First-principles data

Compound & Space group & System & Method & Remark & Result & measured \\
\hline
cadmium carbodiimide & R-3m, No. 166 & - & GGA-PBEsol & - & ε(0) 11.7 & - \\
PmNdBr3 & C2/m, No. 12 & - & r²SCAN+rVV10 shifted to the HSE06 gap & 4f levels left out & calculated optical absorption onset relative to Eg 0.16 eV; direct-transition absorption onset at α = 10 × 10⁴ cm⁻¹ 1.32 eV; α_dir(589 nm) 26 per μm; theoretical maximum power conversion efficiency of a 0.5 μm thick solar cell from direct absorption 26.3 % & - \\
CH3N5OZn & Pbcm, No. 57 & - & r²SCAN+rVV10 & - & me* along c 2.4 m₀; electron effective mass along a 3.4 m₀; electron m* (∥ b) 3.7 m₀ & - \\
WC-type NbN & P-6m2 & - & r²SCAN & - & formation enthalpy -1.33 eV/atom & NbN (hexagonal): formation enthalpy -56.8 kcal/mol, or -1.23 eV/atom \\
Hg4SeS3 & Amm2, No. 38 & - & r²SCAN+D3(BJ)-ATM & - & mixing energy relative to HgS and HgSe in the P42/mnm structure 4.130 meV per atom & - \\
ZrLa3K3O8 & R-3m, No. 166 & - & r²SCAN & - & minimum zirconium–oxygen bond distance d_min 2.15 angstrom; minimum lanthanum–oxygen bond distance d_min 2.40 angstrom; minimum potassium–oxygen bond distance d_min 2.83 angstrom & - \\
CrAlF6 & R-3, No. 148 & - & HSE & - & largest absolute integrated magnetization in any Cr atomic sphere 2.44 Bohr magnetons & - \\
WV3Ta2 & R-3m, No. 166 & under biaxial strain of +1% in the (11-20) plane & LDA & - & average volume per atom 15.0 Å^3/atom & - \\
Pt3SeS3Te2 & P3m1, No. 156 & under biaxial strain of +2.4% in the (0001) plane & HSE06+D3(BJ) & - & calculated band gap Eg 0.00 eV & - \\
LaFe2Si2 & I4/mmm & - & r²SCAN & - & bare Drude plasma energy 2.79 eV; ħω of the lowest plasmon 15.27 eV; fraction of incident sunlight absorbed by an opaque specimen 50 %; fraction of daylight transmitted by a 10-nm-thick film 28 %; mean imaginary part of the interband dielectric function from 800 to 2500 nm 28 & - \\
scheelite-type barium molybdate(VI) & I41/a, No. 88 & - & BLYP, under hydrostatic pressure & - & incompressibility 51 GPa & bulk modulus 56 GPa (scheelite, high-pressure synchrotron powder X-ray diffraction) \\
AlBaGeF & P4/nmm, No. 129 & negative charge carriers (e⁻) & HSE06 with spin–orbit coupling & - & maximum PF/τ at 300 K 1.5 ×10¹⁰ W/(m K² s); maximum PF/τ at 600 K 6.0 ×10¹⁰ W/(m K² s); maximum PF/τ at 900 K 13 ×10¹⁰ W/(m K² s) & - \\